Calculated properties

Compound & Space group & System & Theory & Remark & Result & observed \\
\hline
Ca$_5$Mg$_2$Ga & Pbam, no. 55 & - & r2SCAN & - & resistivity–mean free path product along the worst axis 28.3 ×10⁻¹⁶ Ω m² & - \\
Hf2VPt & P4/mmm & - & r2SCAN & - & density of states at the Fermi energy 0.66 per eV per atom & - \\
Co5Pt & P4/mmm & - & r2SCAN & - & average interband dielectric loss factor ε″ over the 800–2500 nm band 42 & - \\
Y$_3$MnO$_7$ & C222$_1$, no. 20 & - & r2SCAN+U & - & total magnetic moment per atom 0.4 μ_B/atom & - \\
YMgRh$_4$Al$_2$ & P4/mmm, no. 123 & - & r2SCAN & - & imaginary part of the dielectric constant due to interband transitions at 0.5 eV 27; imaginary part of the dielectric constant due to interband transitions at 0.75 eV 31; imaginary part of the dielectric constant due to interband transitions at 1 eV 31; imaginary part of the dielectric constant due to interband transitions at 1.25 eV 30; imaginary part of the dielectric constant due to interband transitions at 1.5 eV 24; imaginary part of the dielectric constant due to interband transitions at 2 eV 21 & - \\
Ba$_2$FeSbS$_5$ & Pnma, no. 62 & - & r2SCAN+rVV10 & - & ΔE$_f$ -1.4 eV per atom & - \\
AuCu3-type YTl$_3$ & - & single tin impurity atom & r2SCAN & it replaces Tl & dissolution energy at saturation 0.26 eV; volume change ΔV -0.5 Å³ per solute atom & - \\
ZnInAlO$_4$ & Cmcm, no. 63 & - & r2SCANh & - & computed band gap E$_g$ 3.2 eV & - \\
TlCuZrF$_7$ & Cmcm, no. 63 & - & r2SCAN & - & hole effective mass along b 38 mₑ & - \\
Rb$_6$H$_4$IBr & C2/m, no. 12 & - & r2SCAN & - & ΔE$_f$ -0.8 eV per atom & - \\
Ag$_6$InGa$_2$ & P$\bar{1}$, no. 2 & - & r2SCAN & - & imaginary part of the dielectric constant due to interband transitions at 0.5 eV 103; imaginary part of the dielectric constant due to interband transitions at 0.75 eV 77; imaginary part of the dielectric constant due to interband transitions at 1 eV 48; imaginary part of the dielectric constant due to interband transitions at 1.25 eV 35; imaginary part of the dielectric constant due to interband transitions at 1.5 eV 27; imaginary part of the dielectric constant due to interband transitions at 2 eV 18 & - \\
Mg$_2$Ir$_3$PtGe$_4$ & P$\bar{4}$m2, no. 115 & - & r2SCAN & - & electron occupation of the 5d subshell per platinum atom 9.0; mean energy of the filled platinum 5d states measured from the Fermi level -4.46 eV; electron occupation of the 5d subshell per iridium atom 8.2; mean energy of the filled iridium 5d states measured from the Fermi level -3.41 eV; electron occupation of the 4s subshell per germanium atom 1.4; mean energy of the filled germanium 4s states measured from the Fermi level -9.88 eV & - \\
spinel tricobalt tetraoxide & - & - & r2SCAN0 & - & V/N 9 Å³ per atom & volume = 9.43 Å³/atom (296 K, diffraction) \\
CBrAs & R3m, no. 160 & -0.5% biaxial strain in the (0001) plane & HSE06+D3 & - & computed band gap E$_g$ 4.0 eV & - \\
Rb$_3$VTe$_3$Se & R3m, no. 160 & - & r2SCAN+rVV10 & - & V/N 39 Å³ per atom & - \\
Tl$_2$MgTe$_2$ & Ibam, no. 72 & - & r2SCAN+rVV10 & - & mean atoms-in-molecules (AIM) charge on Tl 0.43 e; mean atoms-in-molecules (AIM) charge on Mg 1.59 e; mean atoms-in-molecules (AIM) charge on Te -1.23 e & - \\
C$_{12}$H$_{14}$O$_7$ & P2$_1$, no. 4 & - & r2SCAN+rVV10 & - & energy offset between the first and second valence bands 0.00 eV & - \\
MnHf8Te6 & Pmmn & - & r2SCAN+rVV10 & - & total magnetic moment per atom 0.0 μ_B/atom & - \\
HfSn2PtS8 & P3m1 & - & evGW0@PBEsol & - & computed band gap E$_g$ 1.5 eV & - \\
Sm$_4$N$_2$S$_3$ & C2/m, no. 12 & neutral V$_{S}$ defect, site 4i at 0.17 0 0.78, S-rich & r2SCAN & - & E$_f$ (unrelaxed) 5.03 eV & - \\
Ta$_2$Se$_3$ & P2$_1$/m, no. 11 & +1.5% uniaxial strain along [100] & optB88-vdW & - & electronic density of states near the Fermi level (within about 0.2 eV) 0.428 states/eV per atom & - \\
TiTaPdAl$_3$ & Amm2, no. 38 & - & PBEsol & - & lowest Γ-point phonon frequency excluding acoustic modes (imaginary reported as negative) 100.7 cm^-1; e-ph coupling constant 0.335; electron mean free path at 300 K 7.550 nm & - \\
MnCoRhSn & Pmmm, no. 47 & - & WC & - & electronic density of states near the Fermi level (within about 0.2 eV) 0.428 states/eV per atom; average Fermi velocity 2.889 10⁵ m/s; spin polarization P close to the Fermi level 24.41 %; largest on-site spin moment 3.460 μ_B & - \\
Ni2ZnGa2 & P4/mbm & - & r2SCAN & - & electron occupation of the 3d subshell per nickel atom 9.0; mean energy of the filled nickel 3d states measured from the Fermi level -2.24 eV; electron occupation of the 3d subshell per zinc atom 10; mean energy of the filled zinc 3d states measured from the Fermi level -7.77 eV; electron occupation of the 4s subshell per gallium atom 1.2; mean energy of the filled gallium 4s states measured from the Fermi level -7.39 eV & - \\